Q: What does SevenNet-l3i5 (machine-learned potential) give for Ta₂Ca₃O₃S₄ (P6₃)?
A: The volume is 19 Å³ per atom.

Q: What does DFT-r2SCAN give for CuIr₂Mg₅ (Pbam)?
A: The volume is 16 Å³ per atom.

Q: What does r²SCAN+U give for AgCeP₄O₁₂ (P2₁/c)?
A: The volume is 13 Å³ per atom.

Q: What does DFT-r2SCAN give for Ir₅MgSc₆ (Immm)?
A: The volume is 17 Å³ per atom.

Q: What does DFT-r2SCAN give for AgScSrTe₃ (Cmcm)?
A: The volume is 29 Å³ per atom.

Task: estimate the DFT-PBEsol result for Al₂ZnNi₃ (P4/mmm).
Answer: volume 12 Å³ per atom

Task: estimate the DFT-r2SCAN result for creedite (Ca₃Al₂(SO₄)(OH)₂F₈·2H₂O).
Answer: volume 11 Å³ per atom
Experimentally, Ca3Al2(SO4)(OH)2F8·2H2O (C2/c) has a volume of 10.66 Å³/atom (diffraction).

Task: estimate the DFT-r2SCAN result for BaSr2SnN (P4/mmm).
Answer: volume 30 Å³ per atom

Task: estimate the DFT-r2SCAN result for InZn₂Pd₈ (Immm).
Answer: volume 15 Å³ per atom

Q: What does DFT-r2SCAN give for VTiAgO₅ (Cc)?
A: The volume is 13 Å³ per atom.

Q: What does rev-vdW-DF2 give for Ge2Te3 (R-3m)?
A: The volume is 27 Å³ per atom.

Q: What does r²SCAN+rVV10 give for C15H20O4S (P-1)?
A: The volume is 9 Å³ per atom.

Q: What does r²SCAN+rVV10 give for MnBiBa₂Te₅ (Cmc2₁)?
A: The volume is 36 Å³ per atom.

Q: What does DFT-r2SCAN give for ZnCu₆NiSr₂ (C2/m)?
A: The volume is 18 Å³ per atom.

Task: estimate the DFT-r2SCAN result for Ru₂Y₅O₁₂ (C2/m).
Answer: volume 13 Å³ per atom

Task: estimate the SevenNet-l3i5 (machine-learned potential) result for InNi₂U (Fm3̄m) ((001)-plane biaxial strain: +1.2%).
Answer: volume 17 Å³ per atom

Task: estimate the DFT-r2SCAN result for Ba2Al2Si3 (C2/m).
Answer: volume 27 Å³ per atom

Q: What does DFT-PBEsol give for Cu₃GeS₄ (Pmn2₁)?
A: The volume is 18 Å³ per atom.
Measurements on Cu3GeS4 (C2/c) find a volume of 28.57 Å³/atom (296 K, diffraction).

Task: estimate the HSE06+D3(BJ) result for SnSSe (P3̄m1).
Answer: volume 23 Å³ per atom

Q: What does DFT-r2SCAN give for Fe₈MoTi₃ (R3m)?
A: The volume is 13 Å³ per atom.

Q: What does DFT-r2SCAN give for NbS (Cmcm)?
A: The volume is 16 Å³ per atom.
Experiment gives NbS (P-6m2) a volume of 15.55 Å³/atom (diffraction).

Task: estimate the r²SCAN+D3(BJ)-ATM result for BaSn3O4 (P-62c).
Answer: volume 19 Å³ per atom

Task: estimate the DFT-r2SCAN result for Au₂SrSi (Cmcm).
Answer: volume 22 Å³ per atom

Q: What does AM05 give for Sn₂PbBaO₆ (Amm2)?
A: The volume is 14 Å³ per atom.

Task: estimate the r²SCAN+rVV10 result for Ta₃SiBi₂ (C2/m).
Answer: volume 22 Å³ per atom

Q: What does DFT-r2SCAN give for In3BN3P (P3m1)?
A: The volume is 15 Å³ per atom.

Q: What does DFT-r2SCAN give for V₂IrS₄ (C2/m)?
A: The volume is 16 Å³ per atom.

Task: estimate the LDA+U result for Cs2TlCrF6 (Fm-3m).
Answer: volume 18 Å³ per atom

Task: estimate the PET-OMAD-S (machine-learned potential) result for PbTlSbBr₆ (P312).
Answer: volume 37 Å³ per atom

Task: estimate the DFT-r2SCAN result for RuLa₂P (Amm2).
Answer: volume 24 Å³ per atom

Task: estimate the DFT-PBEsol result for Hf₂V₂C₃ (R3m).
Answer: volume 12 Å³ per atom

Q: What does DFT-r2SCAN give for YPtBr (P-3m1)?
A: The volume is 27 Å³ per atom.